| Crystal | Symmetry | System | Theory | Remark | Result | experiment |
|---|---|---|---|---|---|---|
| Co₂FeGa(100)/monoclinic Al₂O₃(100) | - | - | r2SCAN+rVV10 | - | closest atomic contact across the interface 2.10 Å; dipole-induced potential shift at the interface 1.12 eV | - |
| Hf₅C₄O | #12 | - | r2SCAN meta-GGA | - | ⟨q_Bader⟩(Hf) 2.05 e; ⟨q_Bader⟩(C) -2.18 e; ⟨q_Bader⟩(O) -1.50 e | - |
| Y₃PSe₂ | #164 | - | r2SCAN meta-GGA | - | ΔH_f -2.05 eV atom⁻¹ | - |
| graphite/1L-h-BN junction | - | - | r2SCAN+rVV10 with HSE06 band edges | - | n-type SBH 3.444 eV; p-type SBH 2.177 eV | - |
| Te₀.₇₃Ge₀.₂₇ glass | - | - | r2SCAN+rVV10 | a learned potential made the glass; its conductivities tend to be high | Cahill–Pohl κ_min at room temperature 0.23 W/m-K; high-temperature limit of the Cahill-Pohl minimum thermal conductivity 0.24 W/m-K; longitudinal elastic wave speed 2.18 km s⁻¹; transverse acoustic velocity 1.18 km s⁻¹ | - |
| Ba3TiS5 | I4/mcm | Al on Ti's site | r2SCAN+rVV10 with HSE06 band edges | further charges may be stable | emission linewidth at room temperature for electron capture by the 0 charge state 0.40 eV | - |
| NaZnBe₂F₈ | #12 | - | r2SCAN meta-GGA | - | volume magnetization μ_0M 0.083 T; spin polarisation P(E_F) -100 % | - |
| Mg₂Sn₃O₈ | #186 | - | r2SCAN meta-GGA | signs depend on the cell's orientation | ionic contribution to the electro-optic coefficient r33 0.54 pm/V; ionic contribution to the electro-optic coefficient r13 -0.57 pm/V; ionic contribution to the electro-optic coefficient r51 -0.13 pm/V | - |
| MgNi₉Ge₂ | #123 | - | r2SCAN meta-GGA | - | ε″ (interband, 0.5 eV) 46; ε″ (interband, 0.75 eV) 72; ε″ (interband, 1 eV) 67; ε″ (interband, 1.25 eV) 58; ε″ (interband, 1.5 eV) 44; ε″ (interband, 2 eV) 26 | - |
| FeSi-type ZrSb | - | - | r2SCAN meta-GGA | - | ΔH_f -0.81 eV atom⁻¹ | - |
| LiSc2NbO6 | R3 | +3% biaxial strain in the (0001) plane | HSE06 hybrid DFT | - | mean atomic volume 12.1 Å3/atom | - |
| indium gallium zinc oxide | #10 | V_O–V_O pair, alloy in an ordered configuration | HSE06 hybrid DFT | - | spin magnetic moment in the +2 charge state 0 Bohr magnetons; spin magnetic moment in the 0 charge state 0 Bohr magnetons | - |
| Ga₂VCl₈ | #15 | - | HSE06 hybrid DFT | - | max abs(m) in V atomic spheres 2.50 Bohr magnetons | - |
| Cu2TeBr6 | R-3 | - | r2SCAN+rVV10 shifted to the HSE06 gap | - | RI (long-wavelength limit) 2.59; high-frequency dielectric constant 6.73; n at 589 nm 3.14; birefringence in the long-wavelength limit 0.297; birefringence Δn at 589 nm 0.589; optical absorption edge at 1 μm⁻¹ (direct transitions only) 2.40 eV | - |
| Ti₃W₂B₄C₃ | #187 | - | r2SCAN meta-GGA | - | total magnetic moment per atom 0.00 Bohr magnetons per atom | - |
| C₄H₆EuN₃O₇ | #154 | - | r2SCAN+rVV10 | - | mean atomic volume 10.2 Å3/atom | volume = 10.13 Å³/atom (293 K, diffraction) |
| CaAu2Zn3 | P6/mmm | - | r2SCAN meta-GGA | - | ⟨q_Bader⟩(Ca) 1.46 e; ⟨q_Bader⟩(Au) -1.06 e; ⟨q_Bader⟩(Zn) 0.22 e | - |
| CsMg₄SbAs₂ | #123 | - | DFT (PBEsol) | - | ΔH_f -0.58 eV atom⁻¹ | - |
| C₁₂H₁₀O₂PbS₂ | #14 | (102) surface, a half-occupied layer of H termination above a half-occupied layer of H, a half-occupied layer of HC, a half-occupied layer of C, a half-occupied layer of CS, a half-occupied layer of C, a half-occupied layer of C, a half-occupied layer of O, a half-occupied layer of PbH₂C₂, a half-occupied layer of O, a half-occupied layer of C, a half-occupied layer of C, a half-occupied layer of CS, a half-occupied layer of C, a half-occupied layer of HC, a half-occupied layer of H, a half-occupied layer of H and H, from the bulk band edges | r2SCAN+rVV10 | - | surface electron affinity (EA) 3.63 eV | - |
| Zn4PSeSCl | Pc | - | HSE06 hybrid DFT | - | calculated direct gap E_g^dir 2.82 eV; calculated band gap including spin-orbit coupling 2.77 eV | - |
| Ag₅In₂F₁₂ | #12 | - | r2SCAN meta-GGA | - | fluorine 2p occupation number per atom 5.6; centre of gravity of the occupied F 2p states with respect to the top of the valence band -4.22 eV | - |
| SrZnS2O8 | P-3m1 | - | MACE-MPA-0 (machine-learned potential) | without LO-TO splitting | highest Γ-point phonon frequency 1119 cm^-1 | - |
| As2Se3 | P-3m1 | +2.4% biaxial strain in the (0001) plane | rVV10 | - | mean atomic volume 25.3 Å3/atom | unstrained As2Se3 (P21/c): volume = 25.93 Å³/atom (diffraction) |
| Ca₃Ce₂HfP₆ | #12 | - | HSE06 hybrid DFT | - | calculated direct gap E_g^dir 1.29 eV; calculated band gap including spin-orbit coupling 0.74 eV; calculated minimum direct band gap with spin-orbit coupling 1.17 eV | - |